Calculated properties

Compound, Symmetry, Case, Theory, Sommerfeld parameter γ [mJ/(mol K²)], experiment
BaCoSi, P4/nmm, -, PBEsol+DMFT, 6.225, -
Hf2NiZnN, P4/nmm, -, PBEsol+DMFT, 4.910, -
Hf2Co4AgAu, I4/mmm, -, PBEsol+DMFT, 54.952, -
SnNi₃, Pm3̄m, lattice fixed to that of Ni₃Ga, PBEsol+DMFT, 6.640, "SnNi3 (P63/mmc): Sommerfeld coefficient = 9 mJ/(mol K²) (from the heat capacity, on a polycrystal)"
VW₃C₄, Pmm2, -, PBEsol+DMFT, 8.536, -
In₂TiTa₅, I4/mmm, -, PBEsol+DMFT, 10.032, -
ZrNiGe, P63mc, "(10-10) surface, 3.5 Å film", PBEsol+DMFT, 17.418, -
TiAl₂N₃, Cmmm, -, PBEsol+DMFT, 3.642, -
Cr₂HfN, Cmmm, -, PBEsol+DMFT, 15.296, -
La4RhAg2In, R-3m, -, PBEsol+DMFT, 10.888, -
MoIr3, P63/mmc, "(0001) surface, 4.4 Å film", PBEsol+DMFT, 10.752, -
Hf2Ir2Co2GaAl, P-4m2, "-2.4% biaxial strain in the (001) plane, other dimensions held", PBEsol+DMFT, 33.240, -